Simulation summary

formula & space group & experiment & functional & remark & result \\
\hline
Ce2CaS2F4 & I4/mmm & - & HSE06 & - & calculated least direct gap 2.19 eV \\
InCd3NS3 & Pmn21 & - & HSE06 & - & calculated least direct gap 1.67 eV; calculated band gap with spin-orbit coupling 1.67 eV \\
CdPrRbTe3 & Cmcm & - & HSE06 & 4f levels left out & calculated least direct gap 2.19 eV; calculated band gap with spin-orbit coupling 1.87 eV \\
ZrY2CaO6 & R3 & - & HSE06 & - & calculated least direct gap 6.36 eV; calculated band gap with spin-orbit coupling 6.23 eV \\
danburite (CaSi2B2O8) & - & - & HSE06 & - & calculated least direct gap 7.68 eV; calculated band gap with spin-orbit coupling 7.68 eV \\
CuLiF4 & P21/c & - & HSE06 & - & calculated least direct gap 3.46 eV; calculated band gap with spin-orbit coupling 3.28 eV \\
LiNb3O8 & P21/c & band gap = 3.76 eV (powder, diffuse reflectance) & HSE06 & - & calculated least direct gap 4.78 eV; density 5.00 g/cm³; energy above competing phases -4 meV/atom \\
SnMnCdCl6 & P-31c & - & HSE06 & - & calculated least direct gap 3.82 eV; calculated band gap with spin-orbit coupling 3.66 eV \\
MoTl3F7 & Cm & - & HSE06 & - & calculated least direct gap 3.11 eV \\
BaCa2PbCl8 & P2/m & - & HSE06 & - & calculated least direct gap 5.39 eV; calculated band gap with spin-orbit coupling 4.49 eV; calculated least direct gap with spin-orbit coupling 4.56 eV \\
PtMnSbO6 & C2/c & - & r2SCAN+U & - & calculated least direct gap 0.22 eV; calculated band gap with spin-orbit coupling 0.08 eV \\
Nb3SI4Cl3 & P3m1 & - & HSE06 & - & calculated least direct gap 1.67 eV; calculated band gap with spin-orbit coupling 1.46 eV; calculated least direct gap with spin-orbit coupling 1.54 eV \\
Zn2AsI & I-42d & - & HSE06 & - & calculated least direct gap 2.24 eV \\
Cu2KH3P2O8F2 & C2/m & - & HSE06 & - & calculated least direct gap 4.29 eV \\
SrI2 & Pbca & - & HSE06 & - & calculated least direct gap 4.94 eV; calculated band gap with spin-orbit coupling 4.59 eV; calculated least direct gap with spin-orbit coupling 4.59 eV \\
Cu2GeSe3 & Cmc21 & Cu2GeSe3 (Imm2): band gap = 0.8 eV & HSE06 & - & calculated least direct gap 0.77 eV; calculated band gap with spin-orbit coupling 0.70 eV; calculated least direct gap with spin-orbit coupling 0.70 eV \\
rock-salt scandium(III) nitride & Fm-3m & smallest direct gap = 2.1 eV (rock-salt) & r2SCANh & - & calculated least direct gap 1.93 eV \\
magnesium aluminium oxide & Imma & - & r²SCAN & - & calculated least direct gap 5.65 eV \\
NaBa3TaO6 & R-3c & - & HSE06 & - & calculated least direct gap 4.93 eV; calculated band gap with spin-orbit coupling 4.93 eV; calculated least direct gap with spin-orbit coupling 4.93 eV \\
TaTiLaSrO4N2 & P21 & - & HSE06 & - & calculated least direct gap 2.80 eV; calculated band gap with spin-orbit coupling 2.66 eV; density 7.22 g/cm³; energy above competing phases 27 meV/atom \\
ErK3Si2O7 & P63/mcm & - & HSE06 & 4f levels left out & calculated least direct gap 5.37 eV \\
MgBaH3Br & Pnma & - & r2SCAN0 & - & calculated least direct gap 5.41 eV; density 3.78 g/cm³; energy above competing phases 61 meV/atom \\
Ti2EuCaN4 & Pmm2 & - & HSE06 & - & calculated least direct gap 0.08 eV \\
Ag4ClF3 & Pmmn & - & HSE06 & - & calculated least direct gap 2.19 eV; calculated band gap with spin-orbit coupling 1.36 eV \\
Sr6Te5Se & C2/m & - & HSE06 & - & calculated least direct gap 3.07 eV; calculated band gap with spin-orbit coupling 2.21 eV; calculated least direct gap with spin-orbit coupling 2.87 eV \\
C6H6KNaO7 & P-1 & - & HSE06 & - & calculated least direct gap 6.54 eV; calculated band gap with spin-orbit coupling 6.50 eV \\
ferroelectric LiTaO3 & R3c & smallest direct gap = 4.9 eV (298 K), band gap = 4.71 eV (UV absorption edge) & GW (G0W0 from r2SCAN) & - & calculated least direct gap 5.93 eV; quasiparticle weight at valence top 0.76; quasiparticle weight at conduction bottom 0.81; calculated band gap with spin-orbit coupling 5.77 eV; calculated least direct gap with spin-orbit coupling 5.80 eV \\
NaBaNpBr6 & P-31c & - & HSE06 & - & calculated least direct gap 3.80 eV \\
IrSF & R3m & - & HSE06 & - & calculated least direct gap 3.30 eV; calculated band gap with spin-orbit coupling 2.00 eV; calculated least direct gap with spin-orbit coupling 2.67 eV \\
ScLi3P2 & P-3m1 & - & HSE06 & - & calculated least direct gap 1.64 eV; calculated band gap with spin-orbit coupling 0.44 eV \\
InY3Te6 & Pnnm & - & HSE06 & - & calculated least direct gap 0.80 eV; calculated band gap with spin-orbit coupling 0.72 eV \\
rhodochrosite (manganous carbonate) & R-3c & - & HSE06 & - & calculated least direct gap 5.59 eV \\